## Ba2LaGeSe5 (space group Cmc21)
r2SCAN+rVV10 results
nearest neighbours (Ge–Se): 2.38 Å
nearest neighbours (La–Se): 2.87 Å
nearest neighbours (Ba–Se): 3.26 Å

## CrLa₂MgO₆ (space group P-1)
r2SCAN+U results
formation energy: -3.22 eV per atom

## Eu2Cu6P5 (space group I4/mmm)
r²SCAN results
mean interband ε2 from 800 to 2500 nm: 20

## Co₃FePd₃(100) (space group Imm2), film thickness 5.3 Å
HSE06 results
computed band gap: 0.00 eV

## Li2O (space group Pnma), -1.2% biaxial strain in the (001) plane
vdW-DF3-opt1 results
volume: 7.5 Å³ per atom
experiment: unstrained Li2O (Fm-3m): volume 8.18 Å³/atom (diffraction)

## Al₄CaS₇ (space group Pmn2₁)
r²SCAN results
computed non-polar reference's band gap: 3.10 eV

## La₂SnZn (space group Pmm2)
HSE06 results
transverse speed of sound in a polycrystal: 1.930 km/s
elastic Debye temperature: 208.7 K

## amorphous Ge₀.₄₆Te₀.₅₄O₂
r2SCAN+rVV10 results
remark: a learned potential made the glass
harmonic heat capacity (100 K): 0.192 J/(g K)
harmonic heat capacity (150 K): 0.272 J/(g K)
harmonic heat capacity (200 K): 0.333 J/(g K)
harmonic heat capacity (250 K): 0.379 J/(g K)
harmonic heat capacity (300 K): 0.415 J/(g K)
harmonic heat capacity (400 K): 0.463 J/(g K)

## Nb₂O₉Sr₄ (space group P6₃/m), oxygen-site vacancy, site multiplicity 12, Wyckoff letter i, coordinates 0.08, 0.35, 0.6
r2SCAN with HSE06 band edges results
remark: further charges may be stable
zero phonon line (hole capture at charge +1): 3.31 eV
relaxation energy (hole capture at charge +1): 1.57 eV
mean phonon energy (hole capture at charge +1): 44 meV
classical barrier to nonradiative capture (hole capture at charge +1): 0.49 eV
emission peak if radiative (hole capture at charge +1): 1.74 eV
emission width at 300 K (hole capture at charge +1): 0.74 eV

## WMo4Se10 (space group Cm), sheet, 1 layer
r2SCAN+D3(BJ) results
cleavage energy: 0.45 J/m²

## NdO₂Rb (space group R-3m)
r²SCAN results
electron Frohlich coupling: 2.74
electron polaron binding: 159 meV
electron polaron mass: 1.1 m_e
mean longitudinal polar phonon: 56 meV

## Bi₂Sc₃Te(131) (space group C2/m)
r²SCAN results
remark: on (131), O next to Sc, H to Bi and Sc
barrier to splitting adsorbed H2O in r2SCAN: 1.02 eV
barrier to splitting gaseous H2O in r2SCAN: 0.16 eV
transition-state energy for splitting H2O in r2SCAN: 0.163 eV

## Cs2OsO2Br4 (space group I4/mmm)
r2SCAN with spin–orbit coupling results
valence spin splitting: 0.00 meV
valence spin splitting coefficient α: 0.00 eV Å
conduction spin splitting: 0.00 meV
conduction spin splitting coefficient α: 0.00 eV Å

## Ba₂Bi₄In₂Sn (space group C2/m)
r2SCAN+rVV10 results
states at Fermi level with spin-orbit coupling: 0.40 per eV per atom

## PrMn4Al8 (space group I4/mmm), (101) surface, ending in Al over Al and Mn2Al2
r²SCAN results
work function: 4.43 eV

## AlCoFeV (space group F-43m)
SevenNet-l3i5 (machine-learned potential) results
lowest optical phonon at the zone centre (negative if imaginary): 116.8 cm⁻¹

## ErGeLi (space group P-62m), holes
r2SCAN with spin–orbit coupling results
remark: The undoped crystal's own electrons and holes change the coefficient by 10 μV/K or more up to 10²⁰ per cm³ at 300 K, up to 10²⁰ at 600 K and up to 10²¹ at 900 K, and the second set's often at heavier doping and lower temperature too. Those values, of which some even have their sign reversed, hang on the overlap, and on giving electrons and holes the same relaxation time. r2SCAN can close a real gap. In the DFT code and without spin-orbit coupling, HSE06 gives these bands no gap
Seebeck coefficient at 600 K (doping 1e+18 per cm³): -30 μV/K
Seebeck coefficient at 600 K (doping 1e+19 per cm³): -27 μV/K
Seebeck coefficient at 600 K (doping 1e+20 per cm³): 8 μV/K
Seebeck coefficient at 600 K (doping 1e+21 per cm³): 60 μV/K

## Au₂HfSe₃ (space group C2/m)
HSE06 results
formation energy: -0.70 eV per atom

## Al₂IrSr (space group R3m)
r²SCAN results
reflectance (450 nm): 46 %
reflectance (550 nm): 56 %
reflectance (633 nm): 60 %
reflectance (650 nm): 60 %

## β-Ga₂O₃ (space group C2/m), gallium interstitial
r²SCAN results
transition level above valence band (+3/+1): 2.64 eV

## CaO₃Sn (space group P2₁/c)
r²SCAN results
distance to the next valence band: 0.00 eV

## RbRa4F10 (space group I4/mmm)
r²SCAN results
states at Fermi level with spin-orbit coupling: 0.65 per eV per atom

## monoclinic HfO2 (space group P21/c), Al on Hf's site next to S on O's site
HSE06 results
remark: the host may rearrange around Al_Hf–S_O(+5); Al_Hf–S_O(+5) may not be converged; a level of Al_Hf–S_O may be missing
metastable transition level above valence band (+5/+4): 1.57 eV
metastable transition level below conduction band (+5/+4): 4.11 eV

## Ti₂AlC/Si(111) interface
r2SCAN with HSE06 band edges results
remark: this method failed its lab check
electron barrier: 0.09 eV
hole barrier: 1.03 eV

## AgMg₆Pd₂ (space group P-3m1)
r²SCAN results
states at the Fermi level: 0.34 per eV per atom

## Ag₆Ga₂La (space group P4/mmm)
r²SCAN results
quadrupole coupling size (Ga): 8.96 MHz
highest NQR line (Ga): 4.48 MHz

## Cr₅Ge₃ (space group I4/mcm)
r2SCAN+D3 results
formation energy: -0.03 eV per atom

## Cr₃C(010) [Pnma]/Be₂C(111) [Fm-3m]
r2SCAN+rVV10 results
remark: this method failed a lab check: work of separation
work of separation: 3.34 J/m²

## ordered SnSe₀.₂₅S₀.₇₅ (space group Pm)
r2SCAN+rVV10 results
formation energy: -0.51 eV per atom

## ordered CuIn₀.₅Ga₀.₅S₂ (space group I-42m), at a temperature of 300 K
r²SCAN results
frequency below which heat is carried (50%): 39 cm-1
frequency below which heat is carried (90%): 69 cm-1

## clinopyroxene CaGe₂O₆Zn(110) (space group C2/c), outermost layer O, subsurface ZnO, from the bulk band edges
HSE06 results
surface electron affinity: 3.97 eV

## AlMnS₄Y (space group Imma)
r²SCAN results
electron density of states mass: 0.44 m_e
effective density of conduction states at 300 K: 7.3e+18 per cm³
distance to the next conduction band of its spin: 0.64 eV
hole mass: 0.90 m_e
hole density of states mass: 1.8 m_e
effective density of valence states at 300 K: 6e+19 per cm³